Simulation summary

* rhombohedral NiFeO₃ in #155: r2SCAN+rVV10 net spin moment 0.0 μ_B/atom
* orthorhombic ordered Zr₀.₈Hf₀.₂O₂ in #71: DFT-PBEsol calculated electronic band gap 3.4 eV
* tetragonal Mg₄Ni₂SiO₈ in #139: r2SCAN+U formation energy -2.6 eV/atom
* marcasite-type RuAs2 in Pnnm, +2% biaxial strain in the (001) plane, other dimensions held: DFT-PBEsol average nearest-neighbor distance 2.484 angstrom, shortest center-to-vertex distance in the Ru coordination polyhedron 2.484 angstrom, distance from ruthenium to the furthest atom in its first coordination sphere 2.497 angstrom
* tetragonal LiCa₂GdS₄ in #139: DFT-r2SCAN highest magnetic moment on any atom 6.97 Bohr magnetons, net magnetization 0.00 T, energetic preference for ferromagnetism over the lowest-lying alternative ordering -2 meV per magnetic atom
* tetragonal PtAu in #123: DFT-PBEsol V/N 16 Å^3/atom
* hcp Ru: PET-OMAD-S (machine-learned potential) single-crystal elastic constant C44 173.6 GPa, ν_VRH 0.254, longitudinal wave velocity of the polycrystalline aggregate 6.790 km/s, isotropic aggregate V_S 3.900 km/s, θ_D from the mean sound velocity 544.1 K [experiment: C44 = 185.3 GPa (hcp, single crystal, 173 K), Poisson's ratio = 0.25 (hcp, 298 K, annealed), longitudinal speed of sound = 6.78 km/s (single crystal, 295 K), transverse speed of sound = 3740 m/s (hcp), Debye temperature = 600 K (0 K)]
* half-Heusler ZrRuTe, element: Te: PBEsol, harmonic PBEsol frequency of the lowest zone-center optical mode (imaginary given as negative) 184 cm⁻¹, highest zone-centre vibrational frequency in PBEsol neglecting LO–TO splitting 215 cm⁻¹, min ω_ph(q) over cell-doubling q (PBEsol, < 0 if imaginary) 107 cm⁻¹, PBEsol frequency of the most unstable phonon mode (negative, or 0 if no mode is unstable) 0 cm⁻¹, ω_max (PBEsol phonons) 269 cm⁻¹, centroid of the PBEsol phonon density of states 170 cm⁻¹
* rhombohedral YTa₂Ni₉ in #166: DFT-r2SCAN net spin moment 0.0 μ_B/atom
* tetragonal MgZn₁₂ in #139: DFT-r2SCAN V/N 15 Å^3/atom
* TaNbCN in R3m, (11-20) surface, 4.7 Å film: DFT-PBEsol work function Φ 4.2 eV
* zinc-blende Si₀.₅Ge₀.₅ in #216, -1.5% (001) biaxial strain: DFT-PBEsol ρ 4.014 g/cm3, average nearest-neighbor distance 2.383 angstrom, shortest center-to-vertex distance in the Ge coordination polyhedron 2.383 angstrom, distance from germanium to the furthest atom in its first coordination sphere 2.383 angstrom, strain along the (001) plane normal 1.133 %
* hexagonal BaAgPb in #187: DFT-r2SCAN V/N 32 Å^3/atom
* HfZrSi2 in Pmc21: DFT-PBEsol DOS near E_F (about ±0.4 eV) 0.291 states/eV per atom
* monoclinic (H₃O)Cl·H₂O in #6: optB86b-vdW net spin moment 0.0 μ_B/atom
* cubic Ag in #225, under biaxial strain of -3% in the (001) plane, other dimensions fixed: DFT-PBEsol ρ_ab (phonon-limited, 300 K) 1.340 μΩ cm, e-ph resistivity at 300 K (I ∥ c) 1.342 μΩ cm, electron-phonon mass enhancement parameter λ 0.102, electron mean free path λ (300 K) 62.26 nm [experiment: unstrained Ag (Fm-3m): electron–phonon coupling constant = 0.1 (empirical, from tunnelling, Tc and specific heat); unstrained Ag (cubic, Fm-3m): resistivity = 1.59 μΩ cm (293 K); unstrained Ag (fcc, Fm-3m): resistivity = 1.6 μΩ cm (293 K)]
* orthorhombic RbBi₂F₇ in #59: DFT-r2SCAN ion-clamped dielectric constant 2.65, wavenumber of the lowest optical phonon at the Γ point 17 cm⁻¹, highest zone-centre phonon wavenumber with the longitudinal-optical (LO) correction 476 cm⁻¹, lowest polar transverse optical phonon frequency ω_TO 59 cm⁻¹, zero-frequency birefringence 2.83
* CaCu3Zn2 in Amm2: DFT-r2SCAN net spin moment 0.0 μ_B/atom
* A15 Nb3Os in Pm-3n: DFT-PBEsol electron-phonon resistivity at 300 K 26 μΩ cm
* CdCl2-type CdBr₂, +2.4% (0001) biaxial strain: PET-OMat-S+D3(BJ) (machine-learned potential) V/N 30 Å^3/atom
* rhombohedral AgMnCrF₆ in #146: DFT-PBE ρ 4.28 g/cm3, E_hull (compound itself excluded from the hull) 85 meV atom⁻¹, crystal binding energy relative to isolated atoms 4.12 eV/atom
* rhombohedral Lu₂Mn₃Al in #166: DFT-r2SCAN V/N 19 Å^3/atom
* cubic Li₂PtTe in #216: r2SCAN+rVV10 V/N 16 Å^3/atom
* rhombohedral CaLaOsAl in #160: DFT-r2SCAN formation energy -0.2 eV/atom